Simulation summary

As measured, NbB (Cmcm) has a volume of 11.39 Å³/atom (diffraction). With r2SCAN meta-GGA, we obtain for CrB-type niobium monoboride a volume of 11.4 Å³ per atom.
As measured, TlTe (I4/mcm) has a volume of 32.37 Å³/atom (diffraction). Calculations on thallium monotelluride (R3m) with vdW-DF-cx yield a volume of 36.4 Å³ per atom.
Experimentally, GaAs (F-43m) has a volume of 22.59 Å³/atom (diffraction). With DFT (PBEsol), we obtain for gallium arsenide a volume of 22.7 Å³ per atom.
With r2SCAN meta-GGA, we obtain for Na₃Rh₄Ge₄ (I-43m) a volume of 19.2 Å³ per atom.